Computed values

[r2SCAN] tetragonal MgRh₈ (I4/mmm, No. 139): nearest neighbours (Rh–Rh) = 2.65 Å, nearest neighbours (Mg–Rh) = 2.72 Å
[r2SCAN] hexagonal Pr₃HfAs₂F₇ (P6₃/mmc, No. 194): electronic permittivity = 7.87, lowest optical vibration = 24 cm⁻¹, highest vibration at Γ, with the longitudinal shift = 476 cm⁻¹, largest principal refractive index = 3.11, largest principal Born charge of Hf = 7.30 e
[r2SCAN + SOC] tetragonal LaFeRhSi₂ (I4̄m2, No. 119): magnetic anisotropy constant = -1.26 MJ/m³, magnetic anisotropy energy = -0.68 meV per magnetic atom
[r2SCAN] hexagonal Ce₂N₂Se (P6₃/mmc, No. 194): electron effective mass = 4.50 m_e
[PBEsol with the coupling to phonons] orthorhombic ZrNb₂C₃ (Immm, No. 71): Sommerfeld coefficient γ = 7.32 mJ/(mol K²)
[r2SCAN+rVV10] amorphous Ge₀.₂Te₀.₂₁Se₀.₅₉ (remark: a learned potential made the glass; this method failed its lab check; its conductivities tend to be low): Allen-Feldman thermal conductivity (100 K) = 0.121 W/(m K), Allen-Feldman thermal conductivity (150 K) = 0.127 W/(m K), Allen-Feldman thermal conductivity (200 K) = 0.129 W/(m K), Allen-Feldman thermal conductivity (250 K) = 0.131 W/(m K), Allen-Feldman thermal conductivity (400 K) = 0.132 W/(m K), Allen-Feldman thermal conductivity (500 K) = 0.132 W/(m K)
[r2SCAN+D4] cubic Bi₁₂SiO₂₀ (I23, No. 197): bulk modulus = 68 GPa [experimental value: bulk modulus 63 GPa (powder, synchrotron X-ray diffraction under pressure)]
[r2SCAN] orthorhombic RhTe₂ (Pnnm, No. 58): ratio of the second-greatest to the greatest of the three principal plasma energies = 0.96, share of sunlight that a flat surface absorbs = 51 %, plasmonic quality −ε1/ε2 at 1064 nm = 0.42, reflectance at 1064 nm = 54 %, contrast of the reflectance between polarisations at 1064 nm = 12 points